Computed values

| Formula | Space group | Case | measured | Method | Calculated band gap [eV] |
|---|---|---|---|---|---|
| AgZn2InSe4 (silver zinc indium selenide) | No. 164 | - | - | HSEsol | 0.10 |
| SiAsS | P-1 | - | - | HSE06 | 2.04 |
| ilmenite-type CuVO3 | R-3 | - | - | HSE06 | 1.69 |
| MgSe2 (magnesium selenide) | No. 166 | - | - | HSE06 | 0.80 |
| YAsS2 | No. 8 | - | - | HISS | 2.01 |
| Zn3Cs2SiAs4 | No. 21 | - | - | r2SCAN+rVV10 | 0.39 |
| MnFePdNi9 | P4mm | - | - | r2SCAN | 0.00 |
| TaAlF6 (tantalum aluminum fluoride) | No. 225 | - | - | HSE06 | 4.34 |
| ordered Zn2Si0.5Ge0.5Se4 | No. 82 | - | - | sX-LDA | 1.38 |
| PbBaGeS4 | No. 11 | - | - | HSE06 | 3.18 |
| Cs2BiGaBr6 (cesium bismuth gallium bromide) | No. 87 | - | - | HSE06 | 1.04 |
| TaNi4Al5 | P4/mmm | - | - | r2SCAN | 0.00 |
| Sc3CuO (scandium copper oxide) | No. 63 | +2% uniaxial strain along [100] | - | LDA (VWN) | 0.00 |
| Ga5InN6 (gallium indium nitride) | No. 156 | - | - | HSE06 | 1.85 |
| FrAgCu2Se2 (francium silver copper selenide) | No. 12 | -1% biaxial strain in the (010) plane | - | TM | 1.46 |
| Ba3CaTa2O9 | P-3m1 | +4.5% shear strain between [1-100] and [11-20] | - | DSH | 6.08 |
| zavaritskite (BiOF) | P4/nmm | - | band gap 3.93 eV (powder, diffuse reflectance) | HSE06 | 4.51 |
| Pt2Si | I4/mmm | +2.4% biaxial strain in the (100) plane | - | HSE12 | 0.00 |
| Sr3MgGe2O8 | C2/c | - | - | HSE06 | 5.66 |
| Li5CrBr8 (lithium chromium bromide) | No. 65 | - | - | HSE06 | 3.19 |
| Cs2Si2Se5 | No. 15 | - | - | HSE06 | 3.54 |
| CsAuThTe3 | Cmcm | - | - | HSE06 | 1.56 |
| TlLa2BiO7 (thallium lanthanum bismuth oxide) | No. 74 | - | - | HSE06 | 1.71 |
| SrCaCoN2 | C2/m | - | - | r2SCAN | 0.57 |